TiFeSb (P4/nmm); r²SCAN+rVV10; maximum local magnetic moment: 2.37 μ_B; magnetic polarization J: 0.27 T; abs(P(EF)): 48 %
Sr2Fe2F10·H2O (Cmce); r²SCAN+U; maximum local magnetic moment: 4.08 μ_B; magnetic polarization J: 0.00 T; energy of the lowest non-ferromagnetic order relative to the ferromagnetic state: -21 meV per magnetic atom
VNi2P2 (R-3m); r2SCAN; maximum local magnetic moment: 1.44 μ_B; magnetic polarization J: 0.27 T; abs(P(EF)): 49 %; energy of the lowest non-ferromagnetic order relative to the ferromagnetic state: 10 meV per magnetic atom
NiTh2N3 (Immm); r2SCAN (remark: the magnetic order is undecided); maximum local magnetic moment: 0.48 μ_B; magnetic polarization J: 0.00 T; abs(P(EF)): 0.0 %; energy of the lowest non-ferromagnetic order relative to the ferromagnetic state: -1 meV per magnetic atom
UNiSbN (P4/nmm); r²SCAN+rVV10; maximum local magnetic moment: 1.41 μ_B; magnetic polarization J: 0.00 T; abs(P(EF)): 0.0 %; energy of the lowest non-ferromagnetic order relative to the ferromagnetic state: -16 meV per magnetic atom
KMo2TeF5 (P4/mmm); r²SCAN+U; maximum local magnetic moment: 1.98 μ_B; magnetic polarization J: 0.40 T; abs(P(EF)): 100 %; energy of the lowest non-ferromagnetic order relative to the ferromagnetic state: 11 meV per magnetic atom
CrNi (P4/mmm); PBE; maximum local magnetic moment: 1.80 μ_B; magnetic polarization J: 0.00 T; abs(P(EF)): 0.0 %
Ruddlesden-Popper Ca4Mn3O10; r²SCAN+U; maximum local magnetic moment: 2.53 μ_B; magnetic polarization J: 0.00 T; energy of the lowest non-ferromagnetic order relative to the ferromagnetic state: -24 meV per magnetic atom
Cs2NaNbF6 (Fm-3m); r2SCAN; maximum local magnetic moment: 1.00 μ_B; magnetic polarization J: 0.00 T
NiFeO2 (I41/amd); r²SCAN+U; maximum local magnetic moment: 3.37 μ_B; magnetic polarization J: 0.60 T; energy of the lowest non-ferromagnetic order relative to the ferromagnetic state: -76 meV per magnetic atom
Tl2Ni2BrCl5 (P4/mmm); r²SCAN+rVV10; maximum local magnetic moment: 1.50 μ_B; magnetic polarization J: 0.00 T; energy of the lowest non-ferromagnetic order relative to the ferromagnetic state: -238 meV per magnetic atom
FePd2Be3 (P4/mmm); r2SCAN; maximum local magnetic moment: 2.49 μ_B; magnetic polarization J: 0.41 T; abs(P(EF)): 1 %; energy of the lowest non-ferromagnetic order relative to the ferromagnetic state: 23.6 meV per magnetic atom
BaMgMnBi2 (P-3m1); r2SCAN; maximum local magnetic moment: 4.39 μ_B; magnetic polarization J: 0.00 T; energy of the lowest non-ferromagnetic order relative to the ferromagnetic state: -157 meV per magnetic atom
NaMnP (P4/nmm); r²SCAN+rVV10; maximum local magnetic moment: 3.73 μ_B; magnetic polarization J: 0.00 T; energy of the lowest non-ferromagnetic order relative to the ferromagnetic state: -546 meV per magnetic atom; vs experiment: ordered moment = 3.63 μB (powder, for Mn, 15 K, neutron diffraction)
LiNbO3-type LiUO3; r2SCAN; maximum local magnetic moment: 0.92 μ_B; magnetic polarization J: 0.00 T; energy of the lowest non-ferromagnetic order relative to the ferromagnetic state: -7 meV per magnetic atom
CuCrO(AsO4) (C2/c); r2SCAN; maximum local magnetic moment: 2.40 μ_B; magnetic polarization J: 0.26 T; energy of the lowest non-ferromagnetic order relative to the ferromagnetic state: -35.8 meV per magnetic atom
Ba3NiPd (R3m); r²SCAN+rVV10; maximum local magnetic moment: 0.31 μ_B; magnetic polarization J: 0.03 T; abs(P(EF)): 33 %; energy of the lowest non-ferromagnetic order relative to the ferromagnetic state: 8.1 meV per magnetic atom
CoGa3O6 (P-1); r²SCAN+U; maximum local magnetic moment: 2.84 μ_B; magnetic polarization J: 0.00 T; energy of the lowest non-ferromagnetic order relative to the ferromagnetic state: -19 meV per magnetic atom
NbP2O7 (niobium(IV) diphosphate) (P-1); r2SCAN (remark: the magnetic order is undecided); maximum local magnetic moment: 0.38 μ_B; magnetic polarization J: 0.07 T; energy of the lowest non-ferromagnetic order relative to the ferromagnetic state: 0.0 meV per magnetic atom
Sr2FeOsO6 (P-1); PBE+U; maximum local magnetic moment: 3.79 μ_B; magnetic polarization J: 0.00 T; energy of the lowest non-ferromagnetic order relative to the ferromagnetic state: -10 meV per magnetic atom
Tl2WF6 (I4/mmm); r²SCAN+rVV10 (remark: the magnetic order is undecided); maximum local magnetic moment: 0.88 μ_B; magnetic polarization J: 0.15 T; energy of the lowest non-ferromagnetic order relative to the ferromagnetic state: 0.0 meV per magnetic atom
Rb6K3Rh2O9 (P-1); r2SCAN; maximum local magnetic moment: 1.37 μ_B; magnetic polarization J: 0.00 T; energy of the lowest non-ferromagnetic order relative to the ferromagnetic state: -2 meV per magnetic atom
RbNiCl3 (Pm-3m); PBE; maximum local magnetic moment: 1.28 μ_B; magnetic polarization J: 0.00 T; energy of the lowest non-ferromagnetic order relative to the ferromagnetic state: -270 meV per magnetic atom; vs experiment: RbNiCl3 (hexagonal, P63/mmc): ordered moment = 1.5 μB (for Ni, 4.2 K)
NaLiFe2Cl6 (Pmn21); r2SCAN; maximum local magnetic moment: 3.49 μ_B; magnetic polarization J: 0.00 T; energy of the lowest non-ferromagnetic order relative to the ferromagnetic state: -28 meV per magnetic atom
Cr2H(NH2)5 (P1); r2SCAN; maximum local magnetic moment: 2.20 μ_B; magnetic polarization J: 0.00 T; energy of the lowest non-ferromagnetic order relative to the ferromagnetic state: -134 meV per magnetic atom
NaMnRuBr6 (P312); r²SCAN+U+rVV10; maximum local magnetic moment: 4.53 μ_B; magnetic polarization J: 0.00 T; energy of the lowest non-ferromagnetic order relative to the ferromagnetic state: -2 meV per magnetic atom
Fe2O(PO4) (I41md); HSE06; maximum local magnetic moment: 3.81 μ_B; magnetic polarization J: 0.00 T; energy of the lowest non-ferromagnetic order relative to the ferromagnetic state: -51 meV per magnetic atom; vs experiment: Fe2O(PO4) (Pnma): ordered moment = 4.22 μB (for Fe, the larger of two iron sites, at 12.1 K)
CaTiF4 (I41/amd); r²SCAN+U; maximum local magnetic moment: 1.50 μ_B; magnetic polarization J: 0.31 T; energy of the lowest non-ferromagnetic order relative to the ferromagnetic state: 1 meV per magnetic atom
Ba3FeO4 (P63/m); HSE06; maximum local magnetic moment: 3.23 μ_B; magnetic polarization J: 0.30 T; energy of the lowest non-ferromagnetic order relative to the ferromagnetic state: 0.0 meV per magnetic atom
NdMnPO (P4/nmm); r2SCAN (remark: 4f moments left out); maximum local magnetic moment: 3.67 μ_B; magnetic polarization J: 0.00 T; energy of the lowest non-ferromagnetic order relative to the ferromagnetic state: -511 meV per magnetic atom
LiFeAs (lithium iron arsenide) (P63mc); r2SCAN; maximum local magnetic moment: 2.97 μ_B; magnetic polarization J: 0.00 T; abs(P(EF)): 0.0 %; energy of the lowest non-ferromagnetic order relative to the ferromagnetic state: -123.6 meV per magnetic atom
Cs3CrF5 (P4/mbm); r²SCAN+U; maximum local magnetic moment: 2.92 μ_B; magnetic polarization J: 0.00 T; energy of the lowest non-ferromagnetic order relative to the ferromagnetic state: -1 meV per magnetic atom